Simulation summary

DFT (r2SCAN) run on Zr5Sn3P (space group P63/mcm), (11-22) surface finished: E_vac − E_F = 3.98 eV
r²SCAN+rVV10 run on K₂SnP₂ (space group Ibam) finished: K 3p orbital occupancy per atom = 6.0, potassium 3p band centre (filled states only, valence band top at zero) = -14.24 eV, Sn 5s orbital occupancy per atom = 1.2, tin 5s band centre (filled states only, valence band top at zero) = -7.76 eV, Sn 5p orbital occupancy per atom = 2.3, P 3p orbital occupancy per atom = 4.2
DFT (r2SCAN) run on MnCoZnGa (space group I4̄2m) finished: magnetic moment per atom = 1.01 Bohr magnetons per atom
r²SCAN+rVV10 run on alphaII-VO(PO₄) finished: incompressibility = 50 GPa
DFT (r2SCAN) run on AgSeF₆ (space group P312) finished: wavelength of the dip in reflectivity = 510 nm, reflectivity at the dip = 1 %
hybrid DFT (HSE06) run on GeAs (space group R3m) finished: calculated minimum vertical gap between the valence and conduction bands = 0.90 eV, calculated E_g^SOC = 0.19 eV, calculated direct band gap with SOC = 0.88 eV; vs experimental value: GeAs (monoclinic layered, C2/m): band gap = 0.8 eV (single crystal, 77 K, scanning tunnelling spectroscopy)
DFT (r2SCAN) run on SrSO4 (space group P21/c) finished: √⟨u²⟩ per Cartesian component for Sr at 0 K = 0.041 Å, √⟨u²⟩ per Cartesian component for S at 0 K = 0.042 Å, √⟨u²⟩ per Cartesian component for O at 0 K = 0.063 Å
DFT (PBEsol) run on CsKIn2F6 (space group R3), +0.8% biaxial strain in the (10-10) plane finished: atomic volume = 19.5 Å³/atom